{"compound": "B2 CsI", "method": "optB86b-vdW", "ΔH_f [eV/atom]": -1.6, "measured": "formation enthalpy -1.75 eV/atom (298 K)"}
{"compound": "LaV2Al20", "space_group": "Fd-3m, No. 227", "method": "r²SCANh", "ΔH_f [eV/atom]": -0.2}
{"compound": "LaPdSn2", "space_group": "Pnma", "method": "r²SCAN", "ΔH_f [eV/atom]": -0.8}
{"compound": "Cu2GaAl2", "space_group": "P-3m1, No. 164", "method": "PBEsol", "ΔH_f [eV/atom]": -0.1}
{"compound": "Al2SeSCl2", "space_group": "Pm, No. 6", "method": "PBEsol+D3(BJ)", "ΔH_f [eV/atom]": -1.2}
{"compound": "Re2P5", "space_group": "P-1, No. 2", "method": "r²SCAN", "ΔH_f [eV/atom]": -0.4}
{"compound": "Pa2CI2", "space_group": "P-3m1, No. 164", "method": "r²SCAN+rVV10", "ΔH_f [eV/atom]": -0.8}
{"compound": "MgRhAl4", "space_group": "Pmma, No. 51", "method": "r²SCAN", "ΔH_f [eV/atom]": -0.5}
{"compound": "FeB-type YCu", "space_group": "Pnma, No. 62", "method": "r²SCAN", "ΔH_f [eV/atom]": -0.2, "measured": "YCu (Pm-3m): formation enthalpy -39 kJ/mol"}
{"compound": "Na2SiO2(OH)2·5H2O", "space_group": "P21", "method": "r²SCAN+rVV10", "ΔH_f [eV/atom]": -1.5, "measured": "Na2SiO3(H2O)6 (phase not stated): formation enthalpy -3316 kJ/mol (298 K)"}
{"compound": "In5AlAs3Sb3", "space_group": "P3m1, No. 156", "method": "r²SCAN", "ΔH_f [eV/atom]": -0.3}
{"compound": "Pb2F2ClBr", "space_group": "P4mm, No. 99", "method": "r²SCAN", "ΔH_f [eV/atom]": -2.0}
{"compound": "YInSe3", "space_group": "R3c, No. 161", "method": "BEEF-vdW", "ΔH_f [eV/atom]": -1.1}
{"compound": "La2RuAg", "space_group": "P21/m", "method": "r²SCAN", "ΔH_f [eV/atom]": -0.3}
{"compound": "ordered Ga0.5Al1.5NSb", "space_group": "P3m1, No. 156", "method": "HSE06", "ΔH_f [eV/atom]": -0.3}
{"compound": "MnAuS2", "space_group": "R-3m, No. 166", "method": "r²SCAN", "ΔH_f [eV/atom]": -0.6}
{"compound": "BiVO4", "space_group": "C2/m, No. 12", "method": "HSE06", "ΔH_f [eV/atom]": -1.9}
{"compound": "ordered Mg0.25Cd0.25Zn0.5O", "space_group": "Cmmm, No. 65", "method": "LDA", "remark": "doubtful: it includes the strain energy of another functional's geometry", "ΔH_f [eV/atom]": -1.9}
{"compound": "Ta4Nb4Pb", "space_group": "Imm2", "method": "r²SCAN+rVV10", "ΔH_f [eV/atom]": 0.1}
{"compound": "Mg3Pd4Sn2", "space_group": "P-3m1, No. 164", "method": "r²SCAN", "ΔH_f [eV/atom]": -0.6}
{"compound": "Hf2CrZn", "space_group": "P4/mmm, No. 123", "method": "r²SCAN", "ΔH_f [eV/atom]": -0.1}
{"compound": "FeZrF7", "space_group": "C2/m, No. 12", "method": "r²SCAN+U+rVV10", "ΔH_f [eV/atom]": -3.4}
{"compound": "Na2PuSbSe4", "space_group": "P2/m, No. 10", "method": "r²SCAN+rVV10", "ΔH_f [eV/atom]": -1.2}
{"compound": "YPt4", "space_group": "Imma, No. 74", "method": "r²SCAN", "ΔH_f [eV/atom]": -0.8}